First-principles data

Crystal, Symmetry, Case, Method, Remark, Result, lab value
ordered ZnGe0.5Si0.5N2, I-4, Si_Ge center, DD-RSH-CAM, further charges may be stable, (0/2+) charge transition level above the VBM 0.08 eV; (0/2+) charge transition level below the CBM 4.51 eV, -
MoNi3/H-terminated diamond (111), -, -, r²SCAN, -, interfacial energy σ 1.25 J/m^2, -
ordered Sr0.75Ca1.25NF, Cm, -, PBEsol+D3(BJ), -, theoretical band-gap energy 1.62 eV, -
La3CuGeSe7, P63, -, r2SCAN+rVV10, -, volume per atom 25.5 Å^3/atom, volume 25.46 Å³/atom (diffraction)
α-USi2, -, -, r2SCAN0, -, m_spin(U) 2.46 Bohr magnetons, -
reidite (ZrSiO4), I41/a, -, r²SCAN, -, convex hull distance ΔE_hull 69 meV atom⁻¹; crystal binding energy relative to isolated atoms 6.97 eV per atom; ρ_calc 5.15 g/cm^3, density 5.19 g/cm³ (scheelite type)
Cu(NO3)2, Pmc21, -, r2SCAN+U+rVV10, -, theoretical smallest direct gap 2.17 eV, -
NaCa2IO6, P21/c, "Cl_O center, atomic position 4e: 0.26, 0.73, 0.43", r2SCAN with HSE06 band edges, -, (0/1+) charge transition level above the VBM 3.17 eV; (0/1+) charge transition level below the CBM 1.72 eV; (1−/0) charge transition level above the VBM 3.63 eV; (1−/0) charge transition level below the CBM 1.26 eV, -
litharge (PbO), -, +2% uniaxial strain parallel to [100], rVV10, -, volume per atom 20.8 Å^3/atom, "unstrained PbO (P4/nmm): volume 19.67 Å³/atom (182 K, diffraction)"
Na3Eu(CO3)3, Ama2, -, r²SCAN, -, elastic tensor component C11 135 GPa; elastic tensor component C12 34.8 GPa; elastic tensor component C13 42.0 GPa; elastic tensor component C22 124 GPa; elastic tensor component C23 41.6 GPa; elastic tensor component C33 73.5 GPa, -
alpha-Zr, P63/mmc, (10-11) surface, r2SCAN+rVV10, -, work function 3.92 eV, Zr (P63/mmc): work function 3.93 eV (mean of literature values)
ZnBe3O4, I-42m, n-type conduction, HSE06 with spin–orbit coupling, -, 600 K Seebeck coefficient when doped to 1e+18 carriers per cubic centimeter -480 uV/K; 600 K Seebeck coefficient when doped to 1e+19 carriers per cubic centimeter -285 uV/K; 600 K Seebeck coefficient when doped to 1e+20 carriers per cubic centimeter -114 uV/K, -